Simulation summary

hybrid DFT (HSE06) run on trigonal Sn2PtCo2Pd in P3m1, No. 156, lattice parameters set to PdCo2PtGe2 values finished: electronic DOS in a window of about ±0.2 eV centered on the Fermi energy = 0.424 states/eV per atom
DFT (r2SCAN) run on hexagonal FeZr3Sc3Te2 in P-62m, No. 189 finished: DOS at the Fermi level (SOC included) = 1.03 per eV per atom
SCAN run on tetragonal Pt2PdV in P4/mmm, No. 123 finished: electronic DOS in a window of about ±0.4 eV centered on the Fermi energy = 0.819 states/eV per atom, spin polarisation in the vicinity of the Fermi level = 52.28 %, maximum atom-resolved spin moment = 1.524 μ_B
r2SCAN + spin-orbit coupling run on Al2Se5 in C2/m finished: Seebeck coefficient α (undoped, direction of maximum σ, T = 900 K) = -577 μV K⁻¹, Seebeck coefficient S of the undoped material at 900 K along the axis of second-highest conductivity = -100 μV K⁻¹, thermopower S at 900 K (undoped, direction of third-highest electrical conductivity) = 343 μV K⁻¹
hybrid DFT (HSE06) run on Cs2TiP2 in Ibam finished: calculated maximum bandgap in the neighbourhood of the Fermi energy = 1.031 eV, calculated energy gap between occupied and unoccupied states = 1.031 eV
r2SCAN with HSE06 band edges run on spinel tin nitride, native tin interstitial (remark: further charges may be stable) finished: (3+/4+) CTL above the VBM = 1.51 eV, (3+/4+) CTL below the CBM = 0.12 eV, (2+/3+) CTL above the VBM = 1.57 eV, (2+/3+) CTL below the CBM = 0.07 eV, (+/2+) CTL above the VBM = 1.60 eV, (+/2+) CTL below the CBM = 0.03 eV
PET-OMAD-S (machine-learned potential) run on monoclinic AgYS2 in P2/m, No. 10 finished: GH = 18.36 GPa, Hill-averaged Young's modulus = 49.85 GPa, isotropic Poisson ratio (VRH) = 0.358, polycrystalline longitudinal sound velocity = 4.138 km s⁻¹, aggregate shear-wave velocity VS = 1.948 km s⁻¹, elastic Debye temperature θD = 231.6 K
DFT (r2SCAN) run on orthorhombic In7Ni2Ca3 in Cmmm, No. 65 finished: N_3d(EF) of Ca in states/(eV·Ca atom) = 0.39, N_3d(EF) of Ni in states/(eV·Ni atom) = 0.35, N_5s(EF) of In in states/(eV·In atom) = 0.043, N_5p(EF) of In in states/(eV·In atom) = 0.39
DD-RSH-CAM run on smirnite (Bi2O5Te), antimony-for-tellurium substitution finished: (-/+) CTL above the VBM = 1.73 eV, (-/+) CTL below the CBM = 2.05 eV
DFT (PBEsol) run on β-germanium nitride in P63/m, No. 176 finished: average volume per atom = 12.4 Å³/atom
r2SCAN+rVV10 run on orthorhombic HfInAgTe3 in Cmcm, No. 63 finished: average volume per atom = 28.2 Å³/atom
hybrid DFT (HSE06) run on celestine (strontium sulfate) in Pnma, No. 62 finished: calculated smallest valence-to-conduction band separation at the same k-point = 8.17 eV, calculated band gap in the presence of spin-orbit coupling = 8.09 eV
r2SCAN+rVV10 run on monoclinic TiK3S3 in C2/m, No. 12 finished: energy separation ΔE to the next valence band = 2.40 eV
DFT (r2SCAN) run on monoclinic sodium oxalate in P21/c, No. 14 finished: total (electronic + ionic) dielectric constant = 5.2
r2SCAN+D4 run on cesium silver bismuth chloride double perovskite finished: polycrystalline shear modulus G = 11.0 GPa, polycrystalline elastic modulus E = 29.3 GPa, ν (polycrystalline) = 0.335, C11 = 49.4 GPa, C12 = 19.7 GPa, C13 = 19.7 GPa; vs observed: C11 42.8 GPa (single crystal, 293 K, Brillouin light scattering), C12 21.2 GPa (single crystal, 293 K, Brillouin light scattering)
r2SCAN+U run on spherocobaltite (cobalt carbonate) finished: electron DOS mass mde = 2.8 m_e, effective density of states for electrons at T = 300 K = 1.2e+20 cm⁻³, energy offset of the next same-spin conduction band = 1.28 eV, effective mass of holes = 3.0 m_e, hole DOS mass mdh = 8.2 m_e, effective density of states in the valence band at 300 K = 5.9e+20 cm⁻³